Simulation summary

r2SCAN run on GdAu3 [Pmmn, No. 59] finished: volume = 20.3 Å³/atom
r2SCAN+rVV10 run on BiSn2Se2I3 [C2/m, No. 12] finished: calculated least direct gap = 0.97 eV
r2SCAN+rVV10 run on PbHgTe2 [Pnma, No. 62] finished: density = 8.06 g/cm³, energy above competing phases = 46 meV/atom, cohesive energy = 2.49 eV/atom
PBEsol run on K7NaS4 [P-43m, No. 215] finished: electron effective mass = 0.35 m_e
r2SCAN run on Zn2SeS [P-4m2, No. 115] finished: static dielectric constant = 9.0
PBEsol run on VWGe4 [P4/mmm] finished: resistivity from phonons at 300 K (in the basal plane) = 15.83 μΩ cm, resistivity from phonons at 300 K (along c) = 46.89 μΩ cm, electron-phonon coupling constant λ = 0.199, electrons' mean free path at 300 K = 9.401 nm
r2SCAN+U run on MnTi6WO16 [Pmmm, No. 47] finished: calculated band gap = 1.12 eV
PBEsol run on Cr3Sn [Pm-3n, No. 223] (remark: without LO-TO splitting) finished: highest zone-center phonon = 300 cm-1
r2SCAN run on SrMgPF [P4/nmm, No. 129] finished: formation energy = -2.29 eV/atom
r2SCAN run on RhPtSi2 [P2_1/m, No. 11] finished: density = 10.20 g/cm³, cohesive energy = 5.94 eV/atom, states at Fermi level = 0.14 per eV per atom
r2SCAN run on HgMoO4 [C2/c, No. 15], neutral O vacancy, O-rich finished: formation energy = 2.88 eV
HSE06@PBE run on KYS2 [R-3m, No. 166], biaxial ε∥ = +0.75%, (0001) plane finished: calculated smallest direct gap = 4.177 eV
HSE06 run on TlLuO2 [R-3m, No. 166] finished: magnetic moment = 0.00 μB/atom
LDA run on GaBP2 [R3m, No. 160], shear strain of +3.6% between the [0001] and [1-100] directions finished: energy relative to the unstrained cell = 4.637 meV/atom, shear stress = 2.660 GPa
r2SCAN run on TiMo2C2 [P-3m1] finished: density = 7.67 g/cm³, cohesive energy = 6.75 eV/atom, states at Fermi level = 0.364 per eV per atom
rev-vdW-DF2 run on HfSSe [P3m1] finished: shear modulus (Hill average) = 27.74 GPa, Young's modulus (Hill average) = 67.83 GPa, elastic constant C11 = 140.1 GPa, elastic constant C12 = 27.58 GPa, elastic constant C13 = 11.33 GPa, elastic constant C33 = 44.73 GPa
PBEsol with the coupling to phonons run on LiSc2Al [Fm-3m, No. 225] finished: Sommerfeld coefficient γ = 10.25 mJ/(mol K²)
PBEsol run on GaAlP2 [P3m1, No. 156] finished: volume = 20.3 Å³/atom
r2SCAN run on PdOsCl6 [R3, No. 146] finished: largest atomic moment = 1.10 μB, magnetisation = 0.00 T
HSE06 run on BaTiSe3 [P6_3mc, No. 186] finished: calculated least direct gap = 0.08 eV [measured: BaTiSe3 (P31c): band gap 0.2 eV (lowest absorption edge in polarised infrared transmission)]
r2SCAN run on CuZnGaS3 [C222_1, No. 20] finished: formation energy = -0.80 eV/atom
BEEF-vdW run on K2ZrAs2 [P-3m1, No. 164] finished: calculated band gap = 0.00 eV
PBEsol run on Ru3Rh [P-6m2, No. 187] finished: lowest optical phonon at the zone centre (negative if imaginary) = 129.8 cm⁻¹
r2SCAN+rVV10 run on CuGeSiP3 [Cc, No. 9] finished: electron effective mass = 0.35 m_e